Calculations on W3VN4 (P3m1) with PBEsol+DMFT yield a Sommerfeld parameter γ of 18.248 mJ/(mol K²). Calculations on CaFe2C2 (I4/mmm) (at 2 GPa) with PBEsol+DMFT yield a Sommerfeld parameter γ of 6.395 mJ/(mol K²). Calculations on 1T-vanadium(IV) sulfide (VS2) with PBEsol+DMFT yield a Sommerfeld parameter γ of 9.969 mJ/(mol K²). With PBEsol+DMFT, we obtain for VPt2S6 (C2/m) a Sommerfeld parameter γ of 37.260 mJ/(mol K²). Calculations on rhombohedral PtNi2Sn4 (#166) with PBEsol+DMFT yield a Sommerfeld parameter γ of 6.160 mJ/(mol K²). With PBEsol+DMFT, we obtain for hexagonal Sc3CoAl3Ge2 (#189) ((10-10) biaxial strain, ε = +0.5%) a Sommerfeld parameter γ of 7.614 mJ/(mol K²). With PBEsol+DMFT, we obtain for hexagonal FePdS2 (#187) (16 GPa) a Sommerfeld parameter γ of 9.860 mJ/(mol K²). With PBEsol+DMFT, we obtain for MnRu4Ir (Pm) a Sommerfeld parameter γ of 32.094 mJ/(mol K²). Calculations on L12 triiron aluminide (Fe3Al) with PBEsol+DMFT yield a Sommerfeld parameter γ of 115.76 mJ/(mol K²). With PBEsol+DMFT, we obtain for L12 TaCo3 a Sommerfeld parameter γ of 11.100 mJ/(mol K²). When SrVO3 (Pm-3m) is measured, the Sommerfeld coefficient is 8.2 mJ/(mol K²) (from about 0.5 to 20 K, by heat-pulse calorimetry, on a polycrystal). Calculations on cubic SrVO3 (Pm-3m) with PBEsol+DMFT yield a Sommerfeld parameter γ of 7.705 mJ/(mol K²). With PBEsol+DMFT, we obtain for tetragonal Ti4O5 (#87) (+2% uniaxial strain parallel to [001]) a Sommerfeld parameter γ of 12.915 mJ/(mol K²). Calculations on tetragonal RuGa2 (#123) with PBEsol+DMFT yield a Sommerfeld parameter γ of 2.721 mJ/(mol K²). With PBEsol+DMFT, we obtain for orthorhombic triiron boride (Fe3B) (#62) a Sommerfeld parameter γ of 44.56 mJ/(mol K²). Calculations on orthorhombic VCrW6 (#59) (periodic 2/2 multilayer) with PBEsol+DMFT yield a Sommerfeld parameter γ of 10.352 mJ/(mol K²). Calculations on hexagonal V2CrB6 (#191) with PBEsol+DMFT yield a Sommerfeld parameter γ of 17.145 mJ/(mol K²). Calculations on the (110) surface plane of cubic TiAuZn2 (#216) (4.4 Å slab) with PBEsol+DMFT yield a Sommerfeld parameter γ of 12.648 mJ/(mol K²). Calculations on orthorhombic CoFe7B4 (#38) with PBEsol+DMFT yield a Sommerfeld parameter γ of 141.5 mJ/(mol K²). Calculations on cubic lanthanum titanium trioxide (LaTiO3) (#221) (8 GPa) with PBEsol+DMFT yield a Sommerfeld parameter γ of 6.130 mJ/(mol K²). Calculations on tetragonal WNi2Al3 (#123) with PBEsol+DMFT yield a Sommerfeld parameter γ of 4.644 mJ/(mol K²). Calculations on tetragonal MgVGe (#129) (4 GPa) with PBEsol+DMFT yield a Sommerfeld parameter γ of 4.257 mJ/(mol K²). With PBEsol+DMFT, we obtain for tetragonal Y4MnFeZn2C2 (#139) a Sommerfeld parameter γ of 19.60 mJ/(mol K²). With PBEsol+DMFT, we obtain for Ti2VSSe5 (P3m1) (+1.5% shear strain between [11-20] and [1-100]) a Sommerfeld parameter γ of 26.010 mJ/(mol K²). Calculations on orthorhombic Co4Ni (#71) ((100) biaxial strain, ε = +1.2%) with PBEsol+DMFT yield a Sommerfeld parameter γ of 85.75 mJ/(mol K²). Calculations on tetragonal BaRuPF (#129) with PBEsol+DMFT yield a Sommerfeld parameter γ of 3.256 mJ/(mol K²). Calculations on orthorhombic PtNi3Al4 (#65) with PBEsol+DMFT yield a Sommerfeld parameter γ of 8.088 mJ/(mol K²). With PBEsol+DMFT, we obtain for CaCoNiGe2 (I-4m2) a Sommerfeld parameter γ of 14.705 mJ/(mol K²). Calculations on B2 CoGa (#221) (under uniaxial strain of +3.6% in the [001] direction, other dimensions fixed) with PBEsol+DMFT yield a Sommerfeld parameter γ of 5.164 mJ/(mol K²). With PBEsol+DMFT, we obtain for orthorhombic LuCuCoAs2 (#22) a Sommerfeld parameter γ of 6.705 mJ/(mol K²). With PBEsol+DMFT, we obtain for CoCuAl (P21/m) a Sommerfeld parameter γ of 32.85 mJ/(mol K²). When unstrained Ni (fcc, Fm-3m) is measured, the Sommerfeld coefficient is 7.28 mJ/(mol K²) (specific heat). Calculations on Ni (Fm-3m) (+1.5% uniaxial strain along [111], other dimensions held) with PBEsol+DMFT yield a Sommerfeld parameter γ of 24.12 mJ/(mol K²). Calculations on tetragonal ScIrCoAl (#119) with PBEsol+DMFT yield a Sommerfeld parameter γ of 1.364 mJ/(mol K²).